{"compound": "Fe5Ta4Ti", "space_group": "No. 123", "method": "PBEsol+DMFT", "electronic heat capacity coefficient γ [mJ/(mol K²)]": 71.30}
{"compound": "In3Zr2Sc", "space_group": "No. 65", "method": "DFT-r2SCAN", "energy above hull [meV/atom]": 4, "cohesive energy [eV/atom]": 4.24, "states at Fermi level [per eV per atom]": 0.52, "unenhanced Sommerfeld coefficient [mJ/(mol K²)]": 7.38, "density [g/cm³]": 7.17}
{"compound": "Ni4Zr2ScGe4", "space_group": "No. 71", "method": "DFT-r2SCAN", "energy above hull [meV/atom]": 0.0, "cohesive energy [eV/atom]": 5.26, "states at Fermi level [per eV per atom]": 0.55, "unenhanced Sommerfeld coefficient [mJ/(mol K²)]": 14.3, "density [g/cm³]": 7.58}
{"compound": "Pd12MnMg3", "space_group": "No. 123", "method": "DFT-r2SCAN", "energy above hull [meV/atom]": 8, "cohesive energy [eV/atom]": 4.03, "states at Fermi level [per eV per atom]": 0.91, "unenhanced Sommerfeld coefficient [mJ/(mol K²)]": 34.2, "density [g/cm³]": 9.66}
{"compound": "Ni2CaAs2", "space_group": "No. 139", "method": "DFT-r2SCAN", "energy above hull [meV/atom]": 0.0, "cohesive energy [eV/atom]": 4.15, "states at Fermi level [per eV per atom]": 0.46, "unenhanced Sommerfeld coefficient [mJ/(mol K²)]": 5.45, "density [g/cm³]": 6.25, "expt.": "Sommerfeld coefficient 9.3 mJ/(mol K²) (from 2 to 10 K, from the heat capacity, on a single crystal)"}
{"compound": "SrSnC", "space_group": "Cmcm", "method": "PET-MAD, harmonic, at constant volume, on a structure that the potential relaxed and DFT didn't", "harmonic heat capacity at 298 K by a learned potential [J/(mol K)]": 58.8}
{"compound": "La2PdZn4Ga3", "space_group": "P-4m2", "method": "DFT-r2SCAN", "energy above hull [meV/atom]": 34, "cohesive energy [eV/atom]": 3.23, "states at Fermi level [per eV per atom]": 0.39, "unenhanced Sommerfeld coefficient [mJ/(mol K²)]": 9.2, "density [g/cm³]": 7.29}
{"compound": "Pt4Ni3Sb", "space_group": "No. 139", "method": "DFT-r2SCAN", "energy above hull [meV/atom]": 60, "cohesive energy [eV/atom]": 5.05, "states at Fermi level [per eV per atom]": 0.90, "unenhanced Sommerfeld coefficient [mJ/(mol K²)]": 16.88, "density [g/cm³]": 15.73, "formation energy with spin-orbit coupling [eV/atom]": -0.129}
{"compound": "Bi2In3Sr2", "space_group": "No. 12", "method": "r2SCAN+rVV10", "energy above hull [meV/atom]": 114, "cohesive energy [eV/atom]": 2.93, "states at Fermi level [per eV per atom]": 0.41, "unenhanced Sommerfeld coefficient [mJ/(mol K²)]": 6.86, "density [g/cm³]": 7.02, "formation energy with spin-orbit coupling [eV/atom]": -0.512}
{"compound": "Pr3Li4Ge4", "space_group": "No. 71", "method": "DFT-r2SCAN", "energy above hull [meV/atom]": 0.0, "states at Fermi level [per eV per atom]": 0.24, "unenhanced Sommerfeld coefficient [mJ/(mol K²)]": 6.3, "density [g/cm³]": 5.41}
{"compound": "Hf2Cr2C3", "space_group": "No. 160", "method": "PBEsol+DMFT", "electronic heat capacity coefficient γ [mJ/(mol K²)]": 5.467}
{"compound": "TiHfSe2Te2", "space_group": "No. 6", "system": "biaxial ε∥ = +0.5%, (100) plane", "method": "PBEsol+DMFT", "electronic heat capacity coefficient γ [mJ/(mol K²)]": 4.146}
{"compound": "chromium(VI) oxide (CrO3)", "space_group": "No. 14", "method": "r2SCAN+rVV10", "isochoric heat capacity (50 K) [J/(mol K)]": 18.8, "isochoric heat capacity (100 K) [J/(mol K)]": 35.6, "isochoric heat capacity (200 K) [J/(mol K)]": 56.8, "isochoric heat capacity (298 K) [J/(mol K)]": 69.2, "isochoric heat capacity (600 K) [J/(mol K)]": 87.6, "isochoric heat capacity (1000 K) [J/(mol K)]": 94.8, "expt.": "CrO3 (Ama2): heat capacity 69.3 J/(mol K) (298 K)"}
{"compound": "ZnCo3Ti2", "space_group": "No. 164", "system": "fixed Mn2Co3Zn cell", "method": "PBEsol+DMFT", "electronic heat capacity coefficient γ [mJ/(mol K²)]": 16.626}
{"compound": "Mg2TeSe", "space_group": "R3m", "method": "r2SCAN+rVV10", "vibrational entropy (50 K) [J/(mol K)]": 21.6, "vibrational entropy (100 K) [J/(mol K)]": 53.2, "vibrational entropy (200 K) [J/(mol K)]": 104.8, "vibrational entropy (298 K) [J/(mol K)]": 140.4, "vibrational entropy (600 K) [J/(mol K)]": 207.2, "vibrational entropy (1000 K) [J/(mol K)]": 257.6}
{"compound": "BiCo2Zr5", "space_group": "No. 140", "method": "DFT-r2SCAN", "energy above hull [meV/atom]": 89, "cohesive energy [eV/atom]": 5.28, "states at Fermi level [per eV per atom]": 0.97, "unenhanced Sommerfeld coefficient [mJ/(mol K²)]": 18.32, "density [g/cm³]": 7.90, "formation energy with spin-orbit coupling [eV/atom]": -0.241}
{"compound": "VSnSSe3", "space_group": "Cm", "system": "on the lattice of ZrSnSSe3", "method": "PBEsol+DMFT", "electronic heat capacity coefficient γ [mJ/(mol K²)]": 49.332}
{"compound": "AlPt2CaSi", "space_group": "No. 119", "method": "DFT-r2SCAN", "energy above hull [meV/atom]": 70, "cohesive energy [eV/atom]": 5.36, "states at Fermi level [per eV per atom]": 0.41, "unenhanced Sommerfeld coefficient [mJ/(mol K²)]": 4.85, "density [g/cm³]": 8.83, "formation energy with spin-orbit coupling [eV/atom]": -1.002}
{"compound": "NpMnTl2Te4", "space_group": "No. 10", "method": "r2SCAN+rVV10", "energy above hull [meV/atom]": 51, "cohesive energy [eV/atom]": 3.57, "states at Fermi level [per eV per atom]": 0.15, "unenhanced Sommerfeld coefficient [mJ/(mol K²)]": 2.88, "density [g/cm³]": 7.76, "formation energy with spin-orbit coupling [eV/atom]": -0.640}
{"compound": "VMoNiIr", "space_group": "Pmmm", "method": "DFT-r2SCAN", "energy above hull [meV/atom]": 40, "cohesive energy [eV/atom]": 5.81, "states at Fermi level [per eV per atom]": 0.59, "unenhanced Sommerfeld coefficient [mJ/(mol K²)]": 5.52, "density [g/cm³]": 12.49, "formation energy with spin-orbit coupling [eV/atom]": -0.297}
{"compound": "silver tetrafluoroaurate (AgAuF4)", "space_group": "No. 140", "method": "DFT-r2SCAN", "vibrational entropy (50 K) [J/(mol K)]": 28.8, "vibrational entropy (100 K) [J/(mol K)]": 73.2, "vibrational entropy (200 K) [J/(mol K)]": 141.6, "vibrational entropy (298 K) [J/(mol K)]": 191.4, "vibrational entropy (600 K) [J/(mol K)]": 288.0, "vibrational entropy (1000 K) [J/(mol K)]": 362.4}
{"compound": "SnCoEr", "space_group": "No. 62", "method": "DFT-r2SCAN", "energy above hull [meV/atom]": 27, "states at Fermi level [per eV per atom]": 0.53, "unenhanced Sommerfeld coefficient [mJ/(mol K²)]": 3.75, "density [g/cm³]": 9.36, "net moment without 4f moments [μB per formula unit]": 0.00, "formation energy with spin-orbit coupling [eV/atom]": -0.500}
{"compound": "CaRuCuSi2", "space_group": "I-4m2", "system": "-1.5% biaxial strain in the (001) plane", "method": "PBEsol+DMFT", "electronic heat capacity coefficient γ [mJ/(mol K²)]": 6.580}
{"compound": "half-Heusler BiPdSc", "space_group": "No. 216", "method": "DFT-PBEsol", "lowest optical phonon at the zone centre (negative if imaginary) [cm⁻¹]": 151.9, "mean linear thermal expansion coefficient at 300 K [10⁻⁶/K]": 10.48, "mean Grüneisen parameter at 300 K": 1.724, "heat capacity at constant pressure at 300 K [J/(mol K)]": 72.81, "entropy at 298.15 K [J/(mol K)]": 112.14}